1. wurtzite AlN: DFT (PBEsol) coefficient of linear expansion at 300 K averaged over the three principal axes 2.928 ppm/K, macroscopic Grüneisen parameter at 300 K 0.732, isobaric heat capacity at 300 K 30.60 J/(mol K), S_298.15 20.82 J/(mol K); vs measured: linear thermal expansion coefficient = 4.6 10⁻⁶/K (ceramic, 98% AlN), heat capacity = 30.4 J/(mol K), standard entropy = 20.2 J/(mol K) (298.15 K, evaluated compilation)
2. TlLuO2 in R-3m: r2SCAN+rVV10, harmonic, at constant volume harmonic phonon specific heat C_ph at 298 K using the r2SCAN functional 86.0 J/(mol K)
3. beryllium aluminum fluoride (Be₂AlF₇) in No. 12: a learned potential, harmonic, at constant volume, on a structure that the potential relaxed and DFT didn't lattice specific heat C_v at 298 K (harmonic phonons, ML potential) 170 J/(mol K)
4. body-centered cubic W: PET-OMAD-S (machine-learned potential) coefficient of linear expansion at 300 K averaged over the three principal axes 5.220 ppm/K, macroscopic Grüneisen parameter at 300 K 1.835, isobaric heat capacity at 300 K 24.00 J/(mol K), S_298.15 33.76 J/(mol K); vs measured: linear thermal expansion coefficient = 4.44 10⁻⁶/K (bcc, 273 to 373 K), Grüneisen parameter = 1.62 (derived from expansion, compressibility and heat capacity), heat capacity = 24.27 J/(mol K) (bcc, 298.15 K), standard entropy = 32.66 J/(mol K) (bcc, 298 K)
5. scandium nickel phosphide (ScNi₂P₂) in No. 139: PBEsol, harmonic edge ratio ν_high/ν_low of the lowest-frequency vibrational band gap calculated with PBEsol (1 if no gap opens) 1.28, phonon zero-point energy (ZPE) with the PBEsol functional 46.4 meV/atom, S_vib (298 K, PBEsol) 123.0 J/(mol K), harmonic lattice specific heat at 298 K computed with the PBEsol functional 109.0 J/(mol K)
6. Y-Ag-Au compound Y₂Ag₂Au in No. 139: PBEsol, quasi-harmonic to first order, at constant pressure, with the electrons' part, if any heat capacity at constant pressure at 300 K by PBEsol 127.0 J/(mol K)
7. layered LiCoO₂, at 15 GPa: PET-OMAD-S (machine-learned potential) lowest zone-center optical phonon frequency (negative if imaginary) 334.1 1/cm, coefficient of linear expansion at 300 K averaged over the three principal axes 8.846 ppm/K, macroscopic Grüneisen parameter at 300 K 1.387, isobaric heat capacity at 300 K 68.12 J/(mol K), S_298.15 45.52 J/(mol K); vs measured: LiCoO2 (R-3m) at ambient pressure: linear thermal expansion coefficient = 13 10⁻⁶/K (polycrystal, 95% dense, 323 to 673 K, dilatometry), heat capacity = 71.56 J/(mol K) (298.15 K, adiabatic calorimetry), standard entropy = 52.44 J/(mol K) (298.15 K, adiabatic calorimetry)
8. potassium lithium sulfide (KLiS) in No. 129: DFT (PBEsol) lowest zone-center optical phonon frequency (negative if imaginary) 110.8 1/cm, coefficient of linear expansion at 300 K averaged over the three principal axes 26.80 ppm/K, in-plane (⊥ c) coefficient of linear thermal expansion at 300 K 28.09 ppm/K, linear thermal expansion coefficient parallel to the c axis at 300 K 24.20 ppm/K, macroscopic Grüneisen parameter at 300 K 1.372, isobaric heat capacity at 300 K 69.93 J/(mol K)
9. vanadium osmium silicide (V₂OsSi) in No. 40: PBEsol, harmonic edge ratio ν_high/ν_low of the lowest-frequency vibrational band gap calculated with PBEsol (1 if no gap opens) 1, phonon zero-point energy (ZPE) with the PBEsol functional 47.0 meV/atom, S_vib (298 K, PBEsol) 94.8 J/(mol K), harmonic lattice specific heat at 298 K computed with the PBEsol functional 87.2 J/(mol K)
10. transjordanite (Ni₂P): PBEsol, quasi-harmonic to first order, at constant pressure, with the electrons' part, if any heat capacity at constant pressure at 300 K by PBEsol 70.2 J/(mol K); vs measured: heat capacity = 64.81 J/(mol K) (298 K)
11. sodium silver phosphide (Na₂AgP) in No. 63: r2SCAN, quasi-harmonic to first order, at constant pressure r2SCAN isobaric heat capacity at 300 K 98.0 J/(mol K)
12. zinc-blende InSb: PET-OMAD-S (machine-learned potential) coefficient of linear expansion at 300 K averaged over the three principal axes 0.430 ppm/K, macroscopic Grüneisen parameter at 300 K 0.051, isobaric heat capacity at 300 K 48.34 J/(mol K), S_298.15 87.62 J/(mol K); vs measured: linear thermal expansion coefficient = 5.04 10⁻⁶/K (300 K, handbook value), Grüneisen parameter = 0.5 (298 K), heat capacity = 49.5 J/(mol K) (298.15 K), standard entropy = 86.2 J/(mol K) (298.15 K)
13. Ca₂TeSe in No. 123: DFT (PBEsol) coefficient of linear expansion at 300 K averaged over the three principal axes 16.54 ppm/K, macroscopic Grüneisen parameter at 300 K 1.600, isobaric heat capacity at 300 K 98.24 J/(mol K), S_298.15 154.24 J/(mol K)
14. L12 HfAl₃: PBEsol, quasi-harmonic to first order, at constant pressure heat capacity at constant pressure at 300 K by PBEsol 92.8 J/(mol K)
15. LiHoF4 in P4/nbm: r2SCAN+rVV10, harmonic, at constant volume harmonic phonon specific heat C_ph at 298 K using the r2SCAN functional 124.8 J/(mol K)
16. tantalum osmium antimonide (TaOsSb) in No. 216: PET-OMAD, quasi-harmonic to first order, at constant pressure (on a structure that the potential relaxed and DFT didn't) molar heat capacity C_p at 300 K using a machine-learning force field 72.0 J/(mol K)
17. strontium magnesium antimonide (SrMg₂Sb₂) in No. 12: DFT (PBEsol) coefficient of linear expansion at 300 K averaged over the three principal axes 13.57 ppm/K, macroscopic Grüneisen parameter at 300 K 1.244, isobaric heat capacity at 300 K 120.65 J/(mol K), S_298.15 189.15 J/(mol K)
18. cubic SrRuO₃, j: 0.2, double counting: following, kelvin: 600: PBEsol+DMFT at 600 K with J = 0.2 eV, paramagnetic E_g (DMFT, paramagnetic) 0.0 eV, DMFT mass enhancement 1.5, Sommerfeld coefficient γ per formula unit from DMFT 25.5 mJ/(mol K²), maximum persistent local magnetic moment along one axis in the paramagnetic state (DMFT) 0.5 Bohr magnetons, largest DMFT instantaneous on-site magnetic moment (z component) 1.53 Bohr magnetons; vs measured: SrRuO3 (Pnma): band gap = 0 eV (a metal, no gap), Sommerfeld coefficient = 33 mJ/(mol K²)
19. Sc-Rh-Al compound Sc₂RhAl₃ in No. 166: r2SCAN, harmonic high-to-low edge ratio of the lowest-lying vibrational band gap at the r2SCAN level (1 if no gap opens) 1, r2SCAN-calculated energy of zero-point motion 41.2 meV/atom, lattice vibrational entropy (r2SCAN, T = 298 K) 160.2 J/(mol K)
20. L21 HfNi₂Ga: DFT (PBEsol) lowest zone-center optical phonon frequency (negative if imaginary) 118.8 1/cm, coefficient of linear expansion at 300 K averaged over the three principal axes 11.90 ppm/K, macroscopic Grüneisen parameter at 300 K 2.133, isobaric heat capacity at 300 K 99.48 J/(mol K), S_298.15 146.80 J/(mol K)
21. CaTiO3 in R3c: r2SCAN, harmonic, at constant volume harmonic phonon specific heat C_ph at 298 K using the r2SCAN functional 96.5 J/(mol K); vs measured: CaTiO3 (α): heat capacity = 97.65 J/(mol K) (298 K)
22. copper sulfide (CuS₂) in No. 58, element: Cu: a learned potential, harmonic, on a structure that the potential relaxed and DFT didn't first phononic band gap edge ratio from a machine-learned interatomic potential (upper/lower, 1 when there is no gap) 1.76, E_ZP (ML potential) 39.2 meV/atom, S_vib (298 K, MLIP) 90.0 J/(mol K), Cu-projected average phonon frequency ⟨ω⟩ (ML potential) 123 1/cm, rms displacement of Cu along one axis at 298 K from a machine-learned potential 0.108 Å
23. clausthalite (PbSe): DFT (PBEsol) coefficient of linear expansion at 300 K averaged over the three principal axes 18.22 ppm/K, macroscopic Grüneisen parameter at 300 K 2.051, isobaric heat capacity at 300 K 50.78 J/(mol K), S_298.15 100.46 J/(mol K); vs measured: linear thermal expansion coefficient = 19.5 10⁻⁶/K (rock-salt, 300 K), Grüneisen parameter = 1.65 (NaCl type), heat capacity = 50.2 J/(mol K) (298.15 K, evaluated compilation), standard entropy = 106.7 J/(mol K) (298.15 K, second-law value extrapolated from high temperature, electrochemical cell EMF)
24. CaF2 in Fm-3m, at 4 GPa: PET-OMAD-S (machine-learned potential) lowest zone-center optical phonon frequency (negative if imaginary) 281.2 1/cm, coefficient of linear expansion at 300 K averaged over the three principal axes 14.84 ppm/K, macroscopic Grüneisen parameter at 300 K 1.686, isobaric heat capacity at 300 K 66.03 J/(mol K), S_298.15 64.83 J/(mol K); vs measured: CaF2 (Fm-3m) at ambient pressure: Grüneisen parameter = 1.7 (derived from expansion, compressibility and heat capacity); CaF2 (fluorite, Fm-3m) at ambient pressure: linear thermal expansion coefficient = 19.5 10⁻⁶/K (273 to 373 K), heat capacity = 67.03 J/(mol K) (298 K), standard entropy = 68.87 J/(mol K) (298.15 K)